RuU₂C₂ (No. 139) was studied in r2SCAN, where its mean energy of the filled carbon 2p states measured from the Fermi level equals -2.89 eV. Within r2SCAN, AuNiCa₄ (No. 15) is found to have an average volume per atom of 28.5 Å^3/atom. TiAlSi (Cmcm) was studied in r2SCAN, where its shear elastic modulus equals 99.1 GPa, its Young's modulus E equals 236 GPa, its Poisson coefficient equals 0.19, its density equals 3.83 g/cm3, its incompressibility K equals 127 GPa and its universal anisotropy factor AU equals 0.56. Within r²SCAN+rVV10, an YGe(010)/CuBSe₂(110) junction (remark: this method failed a lab check: work of separation) is found to have a work of separation of 1.07 J/m². MnCo2Sn3 (Cmmm) (-1% biaxial strain in the (100) plane) was studied in PBEsol, where its softest optical mode frequency at q = 0 (negative if unstable) equals 86.29 cm⁻¹. Within r2SCAN, Ga4NPAs2 (I-4) is found to have a softest optical mode frequency at q = 0 (negative if unstable) of 99.91 cm⁻¹, a mean κ_lat (T = 300 K) of 32.46 W/m-K, a lattice thermal conductivity perpendicular to the c axis at 300 K of 33.12 W/m-K, a c-axis phonon thermal conductivity κph at T = 300 K of 31.13 W/m-K and an orientation-averaged phonon thermal conductivity at 300 K for isotopically pure material of 33.35 W/m-K. Within HSE06, a Sn atom occupying an In lattice site (Sn_{In}) in orthorhombic indium orthovanadate is found to have a transition level ε(1+/1-) measured from the VBM of 3.93 eV and a transition level ε(1+/1-) measured down from the CBM of 0.78 eV. the TiHfBa₂O₆ (100) surface (No. 225) was studied in r2SCAN, where its VBM depth below vacuum equals 4.02 eV. Experimentally, RuO4 (C2/c) has a density of 3.29 g/cm³ (monoclinic, 298 K). Within r²SCAN+rVV10, RuO₄ (ruthenium tetraoxide) (No. 15) is found to have a hull distance of 89 meV per atom, an E_coh of 4.30 eV/atom and a density of 3.82 g/cm3. Ag2InGaO4 (P-3m1) was studied in r2SCAN, where its Ag-site Vzz equals -18.6 ×10²¹ V/m², its EFG asymmetry (Ag) equals 0.00, its In-site Vzz equals 2.94 ×10²¹ V/m², its EFG asymmetry (In) equals 0.00, its magnitude of the In quadrupole coupling constant equals 54.8 MHz and its highest nuclear quadrupole resonance frequency of indium equals 9.13 MHz. the Sc₅Sb₄Te (010) surface (No. 71) (Sc₅Sb₄Te-terminated, with Sc₅Sb₄Te beneath) was studied in r²SCAN+rVV10, where its surface energy σ equals 0.69 J/m². Within r2SCAN, KHoP4O12 (C2/c) (remark: without LO-TO splitting) is found to have a highest phonon wavenumber at q = 0 (without LO–TO splitting) of 1359 cm⁻¹. Within r2SCAN, Mn₄TiTa (No. 216) (remark: doubtful; without LO-TO splitting) is found to have a highest phonon wavenumber at q = 0 (without LO–TO splitting) of 391 cm⁻¹. Within r2SCAN, In₂Au₇CaSi₂ (No. 12) is found to have an unscreened Drude ħω_p of 4.63 eV, a lowest of the three principal unscreened plasma energies of 4.08 eV, a lowest plasmon energy of 10.57 eV, a −Re(ε)/Im(ε) at a wavelength of 633 nm of 0.57, a fraction of incident sunlight absorbed by an opaque specimen of 35 % and a visible light transmission (VLT) through a 10 nm film of 26 %. A neutral vacant Ga site (VGa) (site 1 of 3) in Ga₅InAsSb₅ (No. 3) (24 atoms per supercell) was studied in PBEsol, where its calculated ε(lowest unoccupied) − ε(highest occupied) equals 0.000 eV. Within r2SCAN, NbO(PO₄) (niobium oxide phosphate) (No. 62) is found to have a magnetic moment of 0.00 μB per atom. Experiment gives AlN (P63mc) a volume of 10.43 Å³/atom (diffraction). AlN (aluminium nitride) (No. 225) was studied in SG4, where its average volume per atom equals 8.2 Å^3/atom. Measurements on AlF3 (R-3c) find a bulk modulus of 53.06 GPa (powder, 295 K, diamond-anvil X-ray diffraction). Within r2SCAN, AlF₃ (aluminium trifluoride) (No. 204) is found to have a bulk modulus B of 54 GPa. Within r²SCAN+rVV10, Mg₂CaSbAs (No. 156) is found to have an electron effective mass m* of 0.38 m_0. Ca2Au2PSb (P3m1) was studied in r2SCAN, where its N(E) within ~0.2 eV of EF equals 0.073 states/eV per atom. Within r²SCAN+rVV10, Au₃V₂P₃ (No. 59) is found to have an enthalpy of formation of -0.42 eV/atom. MnN₂F₂ (No. 12) was studied in r²SCAN+rVV10, where its electron effective mass m* equals 2.90 m_0. TiGd₄O₄Se₄ (No. 12) was studied in r2SCAN, where its elastic constant C11 equals 117 GPa, its elastic constant C12 equals 45.9 GPa, its elastic constant C13 equals 52.7 GPa, its elastic constant C22 equals 177 GPa, its elastic constant C23 equals 40.0 GPa and its elastic constant C33 equals 143 GPa. Within r2SCAN, Ge on Y's site next to Zr on Y's site in cubic Y2O3 (Ia-3) is found to have a binding energy of the complex for Ge_{Y}¹⁺ + Zr_{Y}¹⁺ ⇌ (Ge_{Y}–Zr_{Y})²⁺ (> 0 is attractive) of -0.09 eV, a binding energy of the complex for Ge_{Y}¹⁻ + Zr_{Y}¹⁺ ⇌ (Ge_{Y}–Zr_{Y})⁰ (> 0 is attractive) of 0.61 eV and a binding energy of the complex for Ge_{Y}¹⁻ + Zr_{Y}⁰ ⇌ (Ge_{Y}–Zr_{Y})¹⁻ (> 0 is attractive) of 0.93 eV.